First-principles data

HSE06 hybrid DFT predicts that ZrO2 (Pnma, orthorhombic) has a calculated least direct gap of 5.95 eV and a calculated band gap with spin-orbit coupling of 5.80 eV. When ZrO2 (P21/c) is measured, the band gap is 5.3 eV. When ZrO2 (monoclinic, P21/c) is measured, the smallest direct gap is 5.3 eV (electron energy loss spectroscopy).
r2SCAN meta-GGA gives PtMo3Ti4 (Pmmm, orthorhombic) an energy of formation of -0.4 eV/atom.
HSE06 hybrid DFT gives AuYBaSe2S (Cmcm, orthorhombic) a calculated band gap of 2.0 eV.
r2SCAN meta-GGA predicts that Co2LaGe2 (I4/mmm, tetragonal) has a states at the Fermi level of 0.64 per eV per atom.
HSE06 hybrid DFT predicts that a chemically disordered alloy of GaN1−xPx (x = 0.067) (P6_3mc, hexagonal) has a calculated band gap of 2.4 eV.
r2SCAN+U predicts that Mn2Ta2O7 (C2/m) has a hole mass (along b) of 5.3 m_e and a hole mass (along a) of 11 m_e.
PBE0 gives the (La_Hf + Si_Hf) complex in ordered Hf0.5Zr0.5O2 (Pc, monoclinic) (an ordered alloy) (remark: La_Hf–Si_Hf(-1) can rearrange into a lower defect) a transition level above valence band (0/-1) of 1.52 eV.
r2SCAN with HSE06 band edges gives the SiGe(001)/TiIr interface (remark: this method failed its lab check) an electron barrier of 0.57 eV and a hole barrier of 0.46 eV.
DFT (PBEsol) predicts that L-Ta3LiO8 (remark: without LO-TO splitting) has a top optical phonon of 910 cm-1.
r2SCAN meta-GGA gives PdZr2Sc (I4/mmm, tetragonal) a plasma frequency of 3.53 eV, a rms Fermi velocity of 3.03 ×10⁵ m/s, a resistivity times mean free path of 13.1 ×10⁻¹⁶ Ω m², a lowest plasma frequency of 2.67 eV, a highest plasma frequency of 3.89 eV and a resistivity times mean free path along best axis of 11.0 ×10⁻¹⁶ Ω m².
r2SCAN+U gives MgMn3CrO8 (Cm) a quadrupole coupling size (Cr) of 8.19 MHz and a highest NQR line (Cr) of 4.35 MHz.
r2SCAN meta-GGA gives Ta4Ti2Si3C3 (C2/c, monoclinic) an electrons per atom (filled shells, Ti 3d) of 2.9, a band centre from the Fermi level (filled shells, Ti 3d) of -2.96 eV, an electrons per atom (filled shells, Ta 5d) of 4.0, a band centre from the Fermi level (filled shells, Ta 5d) of -3.79 eV, an electrons per atom (filled shells, Si 3p) of 2.8 and a band centre from the Fermi level (filled shells, Si 3p) of -3.74 eV.